Calculated properties

Formula  Symmetry  System  Method  Result  observed
ordered Ba0.5Ca0.5S  #166  at a temperature of 600 K  r²SCAN+rVV10  lattice thermal conductivity 2.4 W/(m K); isotopically pure lattice thermal conductivity 2.4 W/(m K); lattice thermal conductivity in 100 nm grains 1.9 W/(m K); lattice thermal diffusivity 1.6 mm²/s; isochoric heat capacity 1.49 MJ/(m³ K); heat capacity weighted anharmonic linewidth percent of frequency 3.9  -
LaLi3As2  #164  at a temperature of 600 K  r²SCAN  lattice thermal conductivity (a) 1.7 W/(m K); lattice thermal conductivity (b) 1.7 W/(m K); lattice thermal conductivity (c) 1.5 W/(m K)  -
AlPtLaO6  #149  at a temperature of 300 K  r²SCAN  lattice thermal conductivity 3.9 W/(m K); isotopically pure lattice thermal conductivity 3.9 W/(m K); lattice thermal conductivity in 100 nm grains 3.1 W/(m K); lattice thermal diffusivity 1.6 mm²/s; isochoric heat capacity 2.41 MJ/(m³ K); heat capacity weighted anharmonic linewidth percent of frequency 1.7  -
NaBa4B3N6  Im-3m  at 300 K  r²SCAN  lattice thermal conductivity 2.1 W/(m K); isotopically pure lattice thermal conductivity 2.2 W/(m K); lattice thermal conductivity in 100 nm grains 1.8 W/(m K); lattice thermal diffusivity 1.2 mm²/s; isochoric heat capacity 1.78 MJ/(m³ K); heat capacity weighted anharmonic linewidth percent of frequency 4.6  -
hexagonal In2ZnS4  #164  at a temperature of 300 K  r²SCAN+rVV10  lattice thermal conductivity 4.1 W/(m K); isotopically pure lattice thermal conductivity 4.2 W/(m K); lattice thermal conductivity in 100 nm grains 2.8 W/(m K); lattice thermal diffusivity 2.5 mm²/s; isochoric heat capacity 1.64 MJ/(m³ K); heat capacity weighted anharmonic linewidth percent of frequency 6.6  -
RuSnCrO6  #102  at a temperature of 600 K  r²SCAN+U  lattice thermal conductivity (a) 9.3 W/(m K); lattice thermal conductivity (b) 9.3 W/(m K); lattice thermal conductivity (c) 12 W/(m K)  -
ZnCdSeS  #160  at a temperature of 300 K  r²SCAN  lattice thermal conductivity (a) 5.6 W/(m K); lattice thermal conductivity (b) 5.6 W/(m K); lattice thermal conductivity (c) 6.0 W/(m K)  -
RuCa2O4  #61  at a temperature of 300 K  r²SCAN  lattice thermal conductivity 6.7 W/(m K); isotopically pure lattice thermal conductivity 6.8 W/(m K); lattice thermal conductivity in 100 nm grains 4.7 W/(m K); lattice thermal diffusivity 2.6 mm²/s; isochoric heat capacity 2.59 MJ/(m³ K); heat capacity weighted anharmonic linewidth percent of frequency 1.9  thermal conductivity 1.8 W/(m K) (single crystal, along c, 295 K, time-domain thermoreflectance)
SnF4  #139  at a temperature of 300 K  r²SCAN+rVV10  lattice thermal conductivity (a) 8.0 W/(m K); lattice thermal conductivity (b) 8.0 W/(m K); lattice thermal conductivity (c) 2.1 W/(m K)  -
Sb2Te2S  #166  at a temperature of 300 K  r²SCAN+rVV10  lattice thermal conductivity 1.6 W/(m K); isotopically pure lattice thermal conductivity 1.6 W/(m K); lattice thermal conductivity in 100 nm grains 1.3 W/(m K); lattice thermal diffusivity 1.2 mm²/s; isochoric heat capacity 1.35 MJ/(m³ K); heat capacity weighted anharmonic linewidth percent of frequency 5.1  -
V2Ga4O9  #165  at a temperature of 600 K  r²SCAN+U  lattice thermal conductivity (a) 2.9 W/(m K); lattice thermal conductivity (b) 2.9 W/(m K); lattice thermal conductivity (c) 4.2 W/(m K)  -
NaAuF4  I4/mcm  at 300 K  r²SCAN  lattice thermal conductivity 1.5 W/(m K); isotopically pure lattice thermal conductivity 1.5 W/(m K); lattice thermal conductivity in 100 nm grains 1.3 W/(m K); lattice thermal diffusivity 0.60 mm²/s; isochoric heat capacity 2.58 MJ/(m³ K); heat capacity weighted anharmonic linewidth percent of frequency 5.3  -
TaGaMg2N4  #31  at a temperature of 600 K  r²SCAN  lattice thermal conductivity (a) 26 W/(m K); lattice thermal conductivity (b) 17 W/(m K); lattice thermal conductivity (c) 20 W/(m K)  -
Sr2BaAs2  #164  at a temperature of 600 K  r²SCAN+rVV10  lattice thermal conductivity (a) 1.1 W/(m K); lattice thermal conductivity (b) 1.1 W/(m K); lattice thermal conductivity (c) 1.1 W/(m K)  -
Zn3K2O4  #15  at a temperature of 300 K  r²SCAN  lattice thermal conductivity 2.7 W/(m K); isotopically pure lattice thermal conductivity 2.7 W/(m K); lattice thermal conductivity in 100 nm grains 2.2 W/(m K); lattice thermal diffusivity 1.1 mm²/s; isochoric heat capacity 2.44 MJ/(m³ K); heat capacity weighted anharmonic linewidth percent of frequency 2.7  -
AlInMgTe4  #82  at a temperature of 600 K  r²SCAN+rVV10  lattice thermal conductivity 1.6 W/(m K); isotopically pure lattice thermal conductivity 1.6 W/(m K); lattice thermal conductivity in 100 nm grains 1.2 W/(m K); lattice thermal diffusivity 1.3 mm²/s; isochoric heat capacity 1.22 MJ/(m³ K); heat capacity weighted anharmonic linewidth percent of frequency 2.6  -